CaRu2O6 (space group Pnma) / r2SCAN shifted to the HSE06 gap / refractive index at 589 nm for light polarized along a 4.17 / refractive index along the b axis at 589 nm 4.39 / refractive index along the c axis at 589 nm 3.70
Ti4InGaC2 (space group P-6m2) / DFT (r2SCAN) / abs(C_Q) for Ga 66.6 MHz / highest nuclear quadrupole resonance frequency of gallium 33.3 MHz / principal EFG component V_zz at the C site 0.24 ×10²¹ V/m² / asymmetry parameter of the electric field gradient at C 0.00
PdAg2Sn4 (space group R-3m) / DFT (LDA) (remark: doubtful: it includes the strain energy of another functional's geometry) / enthalpy of formation -0.13 eV/atom
Hg4TeSe2S (space group I-42m), hole carriers / r2SCAN + spin-orbit coupling (remark: The undoped crystal's own electrons and holes change the coefficient by 10 μV/K or more up to 10¹⁹ per cm³ at 300 K, up to 10²⁰ at 600 K and up to 10²⁰ at 900 K, and the second set's often at heavier doping and lower temperature too. Those values, of which some even have their sign reversed, hang on the gap, and on giving electrons and holes the same relaxation time. r2SCAN usually makes a gap too narrow. HSE06 gives these bands a gap of 0.03 eV) / maximum power factor divided by relaxation time at 300 K 7.5 ×10¹⁰ W/(m K² s) / maximum power factor divided by relaxation time at 600 K 25 ×10¹⁰ W/(m K² s) / maximum power factor divided by relaxation time at 900 K 47 ×10¹⁰ W/(m K² s)
C11H11N3O (space group P-1) / hybrid DFT (HSE06) / calculated band gap E_g 4.56 eV
Ac(OH)2Cl (space group P21/m) / DFT (r2SCAN) / hole eff. mass (b direction) 1.1 m_e / valence-band hole effective mass at an angle of 3° to the reciprocal axis c* 2.0 m_e / m_h* (3° from a) 2.6 m_e
GaAl2N3 (space group P3m1), at 1.5 GPa / GLLB-SC / calculated band gap E_g 4.89 eV [experiment: GaAl2N3 (alloy, P63mc): band gap = 4.87 eV (film, optical transmittance and reflectance)]
RbAg3TiSe4 (space group P-43m) / r2SCAN+rVV10 / principal EFG component V_zz at the Rb site 0.00 ×10²¹ V/m² / principal EFG component V_zz at the Ag site -4.20 ×10²¹ V/m² / asymmetry parameter of the electric field gradient at Ag 0.00 / principal EFG component V_zz at the Ti site 0.00 ×10²¹ V/m² / principal EFG component V_zz at the Se site -9.23 ×10²¹ V/m² / asymmetry parameter of the electric field gradient at Se 0.00